Simulation summary

SnSi5 [I-4m2]
functional: PET-OMAD-S (machine-learned potential)
lowest optical phonon frequency at Γ (imaginary shown as negative): 75.59 1/cm
mean linear expansion coefficient α at 300 K: 2.185 ppm/°C
overall Grueneisen parameter (T = 300 K): 0.316
constant-pressure heat capacity at 300 K: 126.24 J/(mol K)
entropy (298.15 K): 146.46 J/(mol K)

hR3-CaSi2
functional: PET-OMAD-S (machine-learned potential)
entropy (298.15 K): 75.30 J/(mol K)

SrZn2Sb2 [P-3m1, No. 164], element: Sr
functional: a learned potential, harmonic, at constant volume, on a structure that the potential relaxed and DFT didn't
lattice specific heat Cv at 298 K (harmonic phonons, ML potential): 121.0 J/(mol K)

Li2Ni2TiO5 [C2/m, No. 12]
functional: harmonic phonons (r2SCAN+U, with PBEsol+U's Born charges)
upper limit over lower limit of the lowest-frequency gap in the r2SCAN+U phonon spectrum (set to 1 without a gap): 1
phonon zero-point energy EZP from r2SCAN with a Hubbard U correction: 67.9 meV per atom
lattice vibrational entropy at 298 K from r²SCAN+U harmonic phonons: 163 J/(mol K)
phonon heat capacity at 298 K in the harmonic approximation (r2SCAN+U): 191 J/(mol K)

hexagonal VB2, at 5 GPa
functional: GGA-PBEsol
lowest optical phonon frequency at Γ (imaginary shown as negative): 499.2 1/cm
mean linear expansion coefficient α at 300 K: 4.954 ppm/°C
linear thermal expansion coefficient perpendicular to the c axis at 300 K: 3.131 ppm/°C
αc at 300 K: 8.599 ppm/°C
overall Grueneisen parameter (T = 300 K): 1.439
constant-pressure heat capacity at 300 K: 44.73 J/(mol K)
lab value: VB2 (AlB2 type, P6/mmm) at ambient pressure: heat capacity = 46.98 J/(mol K); VB2 (P6/mmm) at ambient pressure: linear thermal expansion coefficient = 7.6 10⁻⁶/K, linear thermal expansion coefficient = 4.7 10⁻⁶/K (in the basal plane, 300 K, high-temperature X-ray powder diffraction); VB2 (hexagonal, P6/mmm) at ambient pressure: linear thermal expansion coefficient = 7.56 10⁻⁶/K

HfTaCN [P4/mmm, No. 123]
functional: PET-OMAD-S (machine-learned potential)
lowest optical phonon frequency at Γ (imaginary shown as negative): 131.5 1/cm
mean linear expansion coefficient α at 300 K: 6.172 ppm/°C
linear thermal expansion coefficient perpendicular to the c axis at 300 K: 6.876 ppm/°C
αc at 300 K: 4.763 ppm/°C
overall Grueneisen parameter (T = 300 K): 1.786
constant-pressure heat capacity at 300 K: 76.68 J/(mol K)

AgBiTe2 [R-3m, No. 166]
functional: PET-OMAD-S (machine-learned potential)
lowest optical phonon frequency at Γ (imaginary shown as negative): 65.16 1/cm
mean linear expansion coefficient α at 300 K: 23.56 ppm/°C
overall Grueneisen parameter (T = 300 K): 2.438
constant-pressure heat capacity at 300 K: 103.64 J/(mol K)
entropy (298.15 K): 208.88 J/(mol K)
lab value: AgBiTe2 (phase not stated): linear thermal expansion coefficient = 20 10⁻⁶/K (above 120 C, intermediate phase)

CdMgSe2 [P3m1]
functional: GGA-PBEsol
lowest optical phonon frequency at Γ (imaginary shown as negative): 40.61 1/cm
mean linear expansion coefficient α at 300 K: 3.497 ppm/°C
linear thermal expansion coefficient perpendicular to the c axis at 300 K: 4.385 ppm/°C
αc at 300 K: 1.720 ppm/°C
overall Grueneisen parameter (T = 300 K): 0.363
constant-pressure heat capacity at 300 K: 94.32 J/(mol K)

CoNiSi4 [P4/mmm]
functional: PET-OMAD-S (machine-learned potential)
mean linear expansion coefficient α at 300 K: 8.984 ppm/°C
overall Grueneisen parameter (T = 300 K): 1.691
constant-pressure heat capacity at 300 K: 127.08 J/(mol K)
entropy (298.15 K): 116.04 J/(mol K)

TcSiP [Cm, No. 8]
functional: PET-OMAD, quasi-harmonic to first order, at constant pressure (on a structure that the potential relaxed and DFT didn't)
molar heat capacity Cp at 300 K using a machine-learning force field: 64.2 J/(mol K)

CaHg [R-3m, No. 166]
functional: GGA-PBEsol
mean linear expansion coefficient α at 300 K: 21.64 ppm/°C
overall Grueneisen parameter (T = 300 K): 1.728
constant-pressure heat capacity at 300 K: 51.12 J/(mol K)
entropy (298.15 K): 96.42 J/(mol K)

BaAu4Cd2 [Pnnm, No. 58]
functional: PBEsol, quasi-harmonic to first order, at constant pressure, with the electrons' part, if any
isobaric heat capacity Cp at 300 K (PBEsol): 179.9 J/(mol K)

pyrite-type RuSe2, at 4.5 GPa
functional: PET-OMAD-S (machine-learned potential)
lowest optical phonon frequency at Γ (imaginary shown as negative): 135.2 1/cm
mean linear expansion coefficient α at 300 K: 6.910 ppm/°C
overall Grueneisen parameter (T = 300 K): 1.551
constant-pressure heat capacity at 300 K: 68.76 J/(mol K)
entropy (298.15 K): 78.72 J/(mol K)
lab value: RuSe2 (Pa-3) at ambient pressure: linear thermal expansion coefficient = 8.87 10⁻⁶/K (powder, 298 K, X-ray diffraction), heat capacity = 69.96 J/(mol K) (powder, 298.15 K, adiabatic calorimetry), standard entropy = 80.61 J/(mol K) (powder, 298.15 K, adiabatic calorimetry)

K2AcClF4 [P4/mmm, No. 123]
functional: PBEsol, quasi-harmonic to first order, at constant pressure
isobaric heat capacity Cp at 300 K (PBEsol): 196.8 J/(mol K)

TaNb3 [Fm-3m]
functional: GGA-PBEsol
mean linear expansion coefficient α at 300 K: 7.112 ppm/°C
overall Grueneisen parameter (T = 300 K): 1.713
constant-pressure heat capacity at 300 K: 100.64 J/(mol K)
entropy (298.15 K): 147.76 J/(mol K)

Ca2Sn [Pnma, No. 62]
functional: self-consistent phonons (a learned potential corrected by r2SCAN, on DFT's structure as the potential relaxed it when warm)
SCPH stabilisation temperature with a machine-learned force field corrected to the r2SCAN level: 0.0 K
lowest cell-doubling ω_static (SCPH, 600 K, r2SCAN-corrected MLP): 37 1/cm
static frequency of the lowest Γ-point optical phonon at 600 K from SCPH with an r2SCAN-corrected potential: 58 1/cm
SCPH lowest static phonon frequency of the superlattice at 600 K with an interatomic potential corrected to the r2SCAN level: 31 1/cm
S_vib (600 K, SCPH, r2SCAN-corrected MLIP): 168.9 J/(mol K)
SCPH lattice vibrational free energy at 600 K (r2SCAN-corrected machine-learned force field): -194.1 meV per atom